DFT results

Crystal & Symmetry & Case & Functional & Calculated E$_{gap}$ [eV] & measured \\
\hline
Sr$_{4}$CuMn$_{2}$O$_{9}$ & P1, triclinic & - & hybrid DFT (HSE06) & 3.45 & - \\
(110) ordered Mg$_{0.8}$Zn$_{0.2}$In surface & P4/mmm, tetragonal & 4.5 Å film & r2SCAN+SOC & 0.00 & - \\
Ag$_{8}$Cu$_{7}$InAl$_{16}$S$_{32}$ & Cm, monoclinic & - & r2SCANh & 1.80 & - \\
Ba$_{2}$CdAs$_{2}$ & Pnma, orthorhombic & - & hybrid DFT (HSE06) & 0.91 & - \\
C$_{12}$H$_{8}$MnN$_{6}$O$_{5}$ & P$\bar{1}$, triclinic & - & hybrid DFT (HSE06) & 3.18 & - \\
eta-AuSn$_{4}$ & Ccce, orthorhombic & -1.6% uniaxial strain along [001] & r2SCAN+SOC & 0.00 & - \\
Ir$_{2}$RhZn & I$\bar{4}$m2, tetragonal & - & hybrid DFT (HSE06) & 0.00 & - \\
ordered Zr$_{0.2}$Ti$_{0.8}$Se$_{2}$ & P$\bar{3}$m1, trigonal & at 2 GPa & rVV10 & 0.00 & - \\
ilmenite-type MgGeO$_{3}$ & R$\bar{3}$, rhombohedral & - & B1WC & 5.63 & MgGeO3 (Pbca): optical gap 5.68 eV (polycrystal, 295 K, diffuse reflectance) \\
MgAu$_{2}$ & C2/m, monoclinic & - & hybrid DFT (HSE06) & 0.00 & - \\
Na$_{2}$AgGdBr$_{6}$ & C2, monoclinic & - & hybrid DFT (HSE06) & 4.35 & - \\
Cs$_{2}$GeCl$_{3}$Br & I4mm, tetragonal & on the lattice of Cs2SnCl3Br & r2SCAN+D3(BJ) & 2.06 & - \\
Cu$_{4}$P$_{2}$O$_{9}$ & Pnma, orthorhombic & - & hybrid DFT (HSE06) & 3.50 & - \\
ordered Sc$_{2}$Te$_{2.5}$S$_{0.5}$ & P$\bar{1}$, triclinic & - & hybrid DFT (HSE06) & 0.45 & - \\
RbKMoSe4 & P21/m & - & r2SCAN+rVV10 & 1.22 & - \\
CePaTi$_{2}$O$_{8}$ & I$\bar{4}$, tetragonal & - & hybrid DFT (HSE06) & 1.69 & - \\
La$_{4}$AsS$_{7}$ & P$\bar{4}$m2, tetragonal & - & GAM & 0.00 & - \\
1T-VS$_{2}$ & P$\bar{3}$m1, trigonal & - & r2SCAN+rVV10 & 0.00 & - \\
CaHf$_{2}$ZrN$_{4}$ & Imma, orthorhombic & - & hybrid DFT (HSE06) & 0.00 & - \\
infinite-layer SrFeO2 & P4/mmm & - & hybrid DFT (HSE06) & 1.88 & - \\
CsCl-type NiAl & - & - & HSE03 & 0.00 & band gap 0 eV (CsCl structure, metallic, no gap) \\
Mo$_{2}$VCrO$_{6}$ & R3 & - & hybrid DFT (HSE06) & 2.05 & - \\
PtAg$_{2}$Cu$_{3}$ & R3m, rhombohedral & - & HISS & 0.00 & - \\
In2BiSe & R-3m & - & DFT (r2SCAN) & 0.00 & - \\